DFT results

According to r²SCAN, GaN covered by a-AlYO$_3$ (remark: a learned potential made the glass) has a density ρ of the insulating film of 4.06 g/cc and an insulator's high-frequency relative permittivity ε$_∞$ of 3.22. According to r²SCAN, parkerite (Ni$_3$Bi$_2$S$_2$) has an elastic constant C$_{46}$ of 6.1 GPa. According to PET-OMat-S (machine-learned potential), trigonal GaB$_2$P$_2$Sb (P3m1) has an elastic constant C$_{44}$ of 65.17 GPa, a Hill-averaged Poisson ratio of 0.216, a Vickers hardness H$_V$ from an empirical formula of 10.48 GPa, a polycrystalline longitudinal sound velocity of 6.518 km/s, a polycrystalline shear wave velocity of 3.921 km/s and a Θ$_D$ (elastic) of 503.5 K. According to r2SCAN+rVV10, a (103)-oriented surface of tetragonal AuAs$_2$P (I$\bar{4}$2d) has a workfunction of 4.95 eV. At the r²SCAN level, monoclinic Ti$_2$V$_2$Mo$_3$ (C2/m) shows a Drude plasma frequency of 3.64 eV, a root-mean-square Fermi velocity of 2.90 ×10⁵ m/s, a ρ$_0$ × λ of 11.9 ×10⁻¹⁶ Ω m², a ħω_p,min of 2.92 eV, a ħω_p (max) of 4.46 eV and a ρλ product along the best axis of 8.03 ×10⁻¹⁶ Ω m². According to r2SCAN+rVV10 shifted to the HSE06 gap, HoAl3Cl12 (P3112) has a refractive index perpendicular to the c axis at 589 nm of 1.65 and a c-axis refractive index at 589 nm of 1.64. At the r²SCAN level, orthorhombic SrIrSb (Pnma) shows a Sr 4d partial density of states at the Fermi level per eV per Sr atom of 0.33, an Ir 5d partial density of states at the Fermi level per eV per Ir atom of 0.64, a Sb 5s partial density of states at the Fermi level per eV per Sb atom of 0.040 and a Sb 5p partial density of states at the Fermi level per eV per Sb atom of 0.43. At the r2SCAN with HSE06's shift level, amorphous C$_{41}$Si$_{59}$ (ρ = 2.449 g/cm³) (remark: a learned potential made the glass; this method failed a lab check: refractive index) shows a refractive index at 633 nm of 3.334. According to r²SCAN, orthorhombic CaAg$_2$Ge (Cmc2$_1$) has an ε$_1$ at 633 nm of -0.90 and an absorptive part ε$_2$ of the complex permittivity for 633 nm light of 23. At the r²SCAN level, orthorhombic Ca$_2$AlGe$_3$ (Pnma) shows a volume of 22.9 Å^3/atom. At the r²SCAN level, MgHf8 (I4/mmm) shows a calculated band gap in the presence of spin-orbit coupling of 0.00 eV. At the BEEF-vdW level, HfPt2Ag (I4/mmm) (remark: doubtful: it includes the strain energy of another functional's geometry) shows a formation enthalpy of -0.72 eV/atom. At the r²SCAN level, a (101)-oriented surface of tetragonal Sc$_3$Zn$_5$ (I4/mmm) (terminated by Zn over Sc) shows a workfunction of 3.36 eV. At the r²SCAN level, trigonal BaCaAg$_2$In$_2$ (P$\bar{3}$m1) shows an interband contribution to ε$_2$ at 0.5 eV of 35, an interband contribution to ε$_2$ at 0.75 eV of 25, an interband contribution to ε$_2$ at 1 eV of 33, an interband contribution to ε$_2$ at 1.25 eV of 22, an interband contribution to ε$_2$ at 1.5 eV of 20 and an interband contribution to ε$_2$ at 2 eV of 12. According to GGA-PBE, L12 ZrRh3 (Pm-3m) has a volume of 15.5 Å^3/atom. Experimentally, ZrRh3 (Pm-3m) has a volume of 15.14 Å³/atom (diffraction). At the r2SCAN+rVV10 level, tetragonal Ca$_2$Sc$_2$Bi$_2$P (I4/mmm) shows an interband contribution to ε$_2$ at 3 eV of 13 and an interband contribution to ε$_2$ at 5 eV of 6.3. According to r²SCAN, tetragonal Y$_2$AuZn$_3$Al$_4$ (P$\bar{4}$m2) has a shear modulus μ of 46.9 GPa, an E of 120 GPa, a Poisson's ratio of 0.28, a D$_{calc}$ of 6.08 g/cc, a bulk modulus under hydrostatic loading of 90.6 GPa and a universal anisotropy factor A$_U$ of 0.34. At the r2SCAN+rVV10 with HSE06 band edges level, tetragonal Sr$_2$TiO$_4$(001) grown on hexagonal WSe$_2$(0001) shows a valence band offset of Sr$_2$TiO$_4$ with respect to WSe$_2$ of -0.262 eV and a conduction band offset of Sr$_2$TiO$_4$ with respect to WSe$_2$ of 1.86 eV. According to HSE, hexagonal CuNbS$_2$ (P6$_3$mc) has a calculated band gap of 0.28 eV. According to HSE, trigonal As$_2$O$_3$ (arsenious oxide) (P31c) has a calculated lowest direct bandgap of 4.066 eV. In the lab, As2O3 (monoclinic, P21/c) shows a band gap of 4.0 eV. At the MS-B86bl level, A7 elemental phosphorus (R$\bar{3}$m) ((0001) in-plane biaxial strain of -3%, no out-of-plane cell relaxation) shows a near-Fermi-level density of states (DOS, window half-width ≈ 0.2 eV) of 0.199 states/eV per atom and an avg. Fermi velocity v$_F$ of 7.399 10⁵ m/s. At the r²SCAN level, tetragonal MnPd$_4$Au$_3$ (I4/mmm) shows a shear modulus μ of 45 GPa and an E of 124 GPa. According to HSE, rhombohedral Li$_2$PaNpO$_6$ (R$\bar{3}$) has a calculated min. direct gap of 2.98 eV. According to r²SCAN, ZrNi4Ga2Al (R-3m) has a maximum ρλ over the transport axes of 11.4 ×10⁻¹⁶ Ω m².